Computed values

Crystal	Space group	System	expt.	Theory	Remark	Result
B1 MgS	-	-	-	r2SCAN meta-GGA	-	√⟨u²⟩ per Cartesian component for Mg at 298 K 0.094 Å; √⟨u²⟩ per Cartesian component for S at 298 K 0.080 Å
Cu3SiO5	#31	-	-	r2SCAN meta-GGA	-	highest magnetic moment on any atom 0.65 μB; net magnetization 0.00 T
COS	R3m	at 1.5 GPa	COS (R3m): highest zone-centre phonon 2004 cm⁻¹ (film, 65 K, infrared transmission at normal incidence)	DFT-LDA	without LO-TO splitting	highest optical phonon frequency at Γ 2031 1/cm
Zn7Ni5Zr	#44	-	-	r2SCAN meta-GGA	-	main component V_zz of the EFG tensor at Zr 3.07 ×10²¹ V/m²; Zr-site field-gradient asymmetry parameter 0.51; abs(C_Q) for Zr 13.1 MHz; max. NQR freq. (Zr) 3.75 MHz
Al2ScC2	#164	(0001) face	-	r²SCAN+D4	-	work function φ 3.18 eV
Sn13Co2	#2	-	-	PBEsol+DMFT at 600 K with a fixed double counting	-	smaller of the magnetic-ion shares of the valence and conduction band edge states in DMFT, taken as 0 when no gap exists or a wide band sets it 0.00 %
Os2RuZr6	#139	-	-	r²SCAN, with independent particles	-	optical constant k of the film at 365 nm 3.25; index of refraction of the film at 365 nm 3.03
AlGaIn2P4	#8	-3.6% equibiaxial strain in (100), other strain components zero	unstrained Al0.25Ga0.25In0.5P (alloy, F-43m): band gap 2.25 eV (disordered alloy, at direct-indirect crossover composition)	M06	-	computed band gap E_g 2.46 eV